compound; symmetry; system; functional; remark; result; expt.
hexagonal intermetallic Sr3Pt; P6322; -; r2SCAN; -; minimum Sr–Pt interatomic distance 3.01 Å; -
orthorhombic intermetallic CaRhIn4; Pmma; mobile holes (h⁺); r2SCAN+SOC; The undoped crystal's own electrons and holes change the coefficient by 10 μV/K or more up to 10²¹ per cm³ at 300 K, up to 10²¹ at 600 K and up to 10²¹ at 900 K, and the second set's often at heavier doping and lower temperature too. Those values, of which some even have their sign reversed, hang on the overlap, and on giving electrons and holes the same relaxation time. HSE06 gives these bands no gap; "maximum S²σ/τ at room temperature 0.0029 ×10¹⁰ W/(m K² s); maximum S²σ/τ at 600 K 0.048 ×10¹⁰ W/(m K² s); maximum S²σ/τ at 900 K 0.17 ×10¹⁰ W/(m K² s)"; -
orthorhombic cesium mercury gallium iodide (Cs2HgGaI3); Immm; -; r2SCAN+rVV10; -; "principal EFG component Vzz at the Cs site -0.28 ×10²¹ V/m²; asymmetry parameter of the electric field gradient at Cs 0.60; magnitude of the Cs quadrupole coupling constant 0.023 MHz; highest NQR transition frequency for Cs 0.005 MHz; principal EFG component Vzz at the Ga site -20.1 ×10²¹ V/m²; asymmetry parameter of the electric field gradient at Ga 0.13"; -
monoclinic lithium calcium cobalt fluoride (LiCaCoF6); C2/c; -; r2SCAN+U; elastically unstable; elastic stiffness constant C46 -21.8 GPa; -
NbFe2Pt8; C2/m; -; r2SCAN; -; "minimum Fe–Pt interatomic distance 2.61 Å; smallest platinum–platinum separation d_min 2.72 Å; minimum Nb–Pt interatomic distance 2.75 Å"; -
trigonal LuAl4C3N; P3m1; -; r2SCAN; -; "ρ_calc 5.25 g/cc; ΔE vs. competing phases 47 meV atom⁻¹; cohesive energy per atom 5.83 eV per atom"; -
P-4m2 AlInP2(100) [zincblende (110)]/Fm-3m LuN(100) interface; -; -; r2SCAN+rVV10 with HSE06 band edges; -; "valence band offset of AlInP2 with respect to LuN 0.22 eV; conduction band offset of AlInP2 with respect to LuN 1.35 eV"; -
monoclinic cesium cerium vanadium selenide (Cs2Ce2VSe6); C2/m; -; r2SCAN+rVV10; -; calculated electronic band gap 0.3 eV; -
trigonal mercury tin arsenide (HgSn2As2); P-3m1; (01-11) surface plane; r2SCAN+rVV10; -; specific surface energy 0.4 J/m2; -
rhombohedral silver tantalum oxide (AgTaO3); R-3c; -; r2SCAN; -; "principal EFG component Vzz at the Ag site 3.78 ×10²¹ V/m²; asymmetry parameter of the electric field gradient at Ag 0.00; principal EFG component Vzz at the Ta site -0.46 ×10²¹ V/m²; asymmetry parameter of the electric field gradient at Ta 0.00; magnitude of the Ta quadrupole coupling constant 35.1 MHz; highest NQR transition frequency for Ta 7.53 MHz"; -
CrPd9Bi2; P4/mmm; -; r2SCAN; -; density of states at the Fermi level with spin-orbit coupling 0.55 per eV per atom; -
tetragonal intermetallic Ta3MoFe2; P4/mmm; -; r2SCAN; -; "absorptive part of the interband relative permittivity at 3 eV 19; absorptive part of the interband relative permittivity at 5 eV 16"; -
triclinic zinc vanadium oxide (Zn2V4O9); P-1; -; r2SCAN+U shifted to the HSE06 gap; -; "static refractive index n(0) 3.20; electronic part of the relative permittivity (εel) 10.3; index of refraction at 589 nm 1.98; zero-frequency electronic birefringence Δn(0) 0.859; birefringence value (Δn) at λ = 589 nm 0.646; optical absorption edge at 1 μm⁻¹ (direct transitions only) 0.70 eV"; -
Sr(SeH)I; P63mc; -; r2SCAN+rVV10 shifted to the HSE06 gap; -; "static refractive index n(0) 1.91; electronic part of the relative permittivity (εel) 3.63; index of refraction at 589 nm 1.96; zero-frequency electronic birefringence Δn(0) 0.009; birefringence value (Δn) at λ = 589 nm 0.015; Abbe number 24"; -
monoclinic K4P2O6·4H2O; Cc; -; r2SCAN; -; "E above hull 37 meV atom⁻¹; cohesive energy per atom 4.09 eV per atom; ρ_calc 2.20 g/cc"; -
trigonal cesium indium chloride (CsIn3Cl8); P-3m1; -; r2SCAN+rVV10; -; "principal EFG component Vzz at the Cs site -8.30 ×10²¹ V/m²; asymmetry parameter of the electric field gradient at Cs 0.00; magnitude of the Cs quadrupole coupling constant 0.688 MHz; highest NQR transition frequency for Cs 0.147 MHz"; -
La3Rh3Bi4; I-43d; -; r2SCAN+rVV10; -; "absorptive part of the interband relative permittivity at 3 eV 14; absorptive part of the interband relative permittivity at 5 eV 10"; -
triclinic barium copper oxide (Ba10Cu5O17); P-1; (010) surface plane, BaO-terminated, with O and Cu beneath; r2SCAN; -; WF 3.2 eV; -
monoclinic SrCrO4; -; -; LAK; -; V/N 14 Å³/atom; volume 14.26 Å³/atom (diffraction)
R-3m NaHF2(01-12)/F-43m InP(110) interface; -; -; r2SCAN+rVV10 with HSE06 band edges; -; "valence band offset of NaHF2 with respect to InP -5.67 eV; conduction band offset of NaHF2 with respect to InP 2.36 eV"; -
tetragonal intermetallic BaLa5Zn4; P4/mmm; -; r2SCAN; -; "principal EFG component Vzz at the Ba site -7.67 ×10²¹ V/m²; asymmetry parameter of the electric field gradient at Ba 0.00; magnitude of the Ba quadrupole coupling constant 43.8 MHz; highest NQR transition frequency for Ba 21.9 MHz"; -
monoclinic intermetallic Pd4Pt2Cu3; C2/m; -; r2SCAN; -; "mean Bader basin volume V_Bader of Pd 15.1 Å³; mean Bader basin volume V_Bader of Pt 16.7 Å³; mean Bader basin volume V_Bader of Cu 10.6 Å³"; -
trigonal BaY6Si3B6O24F2; P3m1; -; r2SCAN; -; "hole effective mass in the ab plane 11 m_0; hole eff. mass (c direction) 48 m_0"; -
monoclinic CsCoAsCl6; C2; -; r2SCAN+U+rVV10; -; net spin moment 0.3 μB per atom; -